We ran HSE06 on Sr3Sb4S9 in Pna21 and found that its theoretical energy band gap is 1.69 eV. When the (210) surface of BaSi2O5 in Pnma (ending in half a plane of O over O and Ba) is calculated with r2SCAN, the height of occupied surface states above the valence-band maximum (VBM) is 0.60 eV, the energy of the lowest unoccupied surface state below the CBM is 0.73 eV and the mean in-plane tensile surface stress is 0.2 N/m. We ran r2SCAN on Pd2AgGa8 in C2/m and found that its nearest-neighbour Pd–Ga distance is 2.51 Å and its nearest-neighbour Ag–Ga distance is 2.60 Å. Experimentally, unstrained ZnCu2GeSe4 (I-42m) has a volume of 21.73 Å³/atom (diffraction). We ran PBEsol on stannite ZnCu2GeSe4 in I-42m ((001)-plane biaxial strain: +2%) and found that its average volume per atom is 21.7 Å³/atom. When the Lu-Sc-Ni-Ga compound LuScNi2Ga4 in Amm2 is calculated with PBEsol, the length of lattice vector a is 6.437 Å, the b is 4.022 Å, the unit-cell edge length c is 9.579 Å, the mass per unit volume is 8.252 g/cm^3 and the ⟨d_NN⟩ is 2.502 Å. When F(O) in SrAs2O6 in P-31m (in the growth regime where the defect forms most readily) is calculated with r2SCAN with HSE06 band edges (remark: further charges may be stable), the E_form (E_F at midgap) is 0.45 eV. We ran r2SCAN+U on NH5FeP3O10 in C2/c and found that its density-of-states mass of conduction electrons is 30 m_e, its effective conduction band density of states (300 K) is 4.2e+21 per cm³, its ΔE to next CB (same spin) is 0.01 eV, its hole effective mass m_p* is 6.5 m_e, its effective hole mass for density of states calculations is 7.3 m_e and its N_v at 300 K is 4.9e+20 per cm³. When GdCoO3 in Pnma is calculated with r2SCAN+U, the average electron effective mass is 1.10 m_e. When Ti3Fe4Ga in P4/mmm is calculated with r2SCAN, the d(log moment)/d(log volume) is 2.52 and the modulus of hydrostatic compression is 107 GPa. We ran r2SCAN+rVV10 with HSE06 band edges on KI(110) [Fm-3m]/K3As(0001) [P63/mmc], fit 2 and found that its E_v(film) - E_v(substrate) is -3.28 eV and its E_c(film) - E_c(substrate) is 0.706 eV. When CoUO4 (cobalt uranium oxide) in Imma is calculated with r2SCAN+U, the formation enthalpy is -2.56 eV atom⁻¹. We ran Boltzmann equation in the hybrid HSE06 on CuTaO3 (copper tantalum oxide) in C2/m (temperature: 300) and found that its lattice thermal conductivity along the least conductive direction at 300 K (BTE, HSE06) is 2.84 W/mK, its ratio of κ_L along the most conductive direction to that along the least conductive at 300 K (Boltzmann transport, HSE06) is 2.45, its average frequency-normalised phonon broadening at 300 K at the HSE06 level is 2.2 % and its proportion of κ_lat carried by interband phonon tunnelling at 300 K in HSE06 is 7.00 %. When HoFe2B2 in I4/mmm is calculated with r2SCAN, the Im ε_inter at ħω = 0.5 eV is 36, the Im ε_inter at ħω = 0.75 eV is 30, the Im ε_inter at ħω = 1 eV is 25, the Im ε_inter at ħω = 1.25 eV is 27, the Im ε_inter at ħω = 1.5 eV is 22 and the Im ε_inter at ħω = 2 eV is 19. In experiments on BN (hexagonal (layered), P63/mmc), the smallest direct gap is 6.42 eV (film, 300 K, photocurrent excitation spectroscopy). When h-BN in P63/mmc (+1.5% shear deformation between [1-100] and [0001]) is calculated with HSE06, the theoretical lowest direct bandgap is 5.973 eV. We ran r2SCAN on Cu2SnS3 (copper tin sulfide) in Cc (300 K) and found that its frequency ω at which the normalized cumulative κ_L reaches 50% is 33 1/cm and its frequency ω at which the normalized cumulative κ_L reaches 90% is 73 1/cm. We ran HSE06 on Sb(i) in Al2BiSb (aluminum bismuth antimonide) in I-42d (remark: further charges may be stable) and found that its (+1/0) defect level above the top of the valence band is 0.42 eV and its (+1/0) defect level below the bottom of the conduction band is 0.84 eV. When the MnGa(001) [P4/mmm]/BiOF(001) [P4/nmm] interface, fit 2 is calculated with r2SCAN+rVV10 (remark: this method failed a lab check: work of separation), the work of separation is 1.05 J m⁻². When CmFe2AsN in Cmcm is calculated with r2SCAN, the plasma frequency ω_p is 1.94 eV, the rms electron group velocity at E_F is 2.27 ×10⁵ m/s, the product of resistivity and mean free path is 33.3 ×10⁻¹⁶ Ω m², the minimum plasma frequency is 1.33 eV, the ħω_p (max) is 2.32 eV and the ρλ along the most favorable axis is 25.7 ×10⁻¹⁶ Ω m². Experimentally, TiYO3 (Pnma) has a volume of 11.47 Å³/atom (127 K, diffraction). When perovskite TiYO3 in Pnma is calculated with r2SCAN, the average volume per atom is 11.5 Å³/atom. We ran r2SCAN on the W-Co-Al compound W2Co3Al in Cmmm and found that its minimum optical phonon frequency ω_min at the Γ point (imaginary modes negative) is 63.59 1/cm. Experiment gives InPS4 (I-4) a band gap of 3.44 eV. When InPS4 in I-4 (based on the r2SCAN crystal structure) is calculated with G0W0 from r2SCAN, plus r2SCAN's shift by spin-orbit coupling, the theoretical energy band gap is 3.95 eV. When CaMgPd5P2 (calcium magnesium palladium phosphide) in P4/mmm is calculated with r2SCAN, the elastic constant C11 is 196 GPa, the elastic constant C12 is 86.6 GPa, the elastic constant C13 is 116 GPa, the elastic constant C33 is 202 GPa, the elastic constant C44 is 77.9 GPa and the elastic constant C66 is 55.1 GPa. We ran r2SCAN on the Ba-Zn-In compound Ba5Zn4In in P4/mmm and found that its DOS at E_F is 0.68 per eV per atom. When C4H2O4N2 in P21/c is calculated with r2SCAN+rVV10, the elastic constant C46 is 5.5 GPa.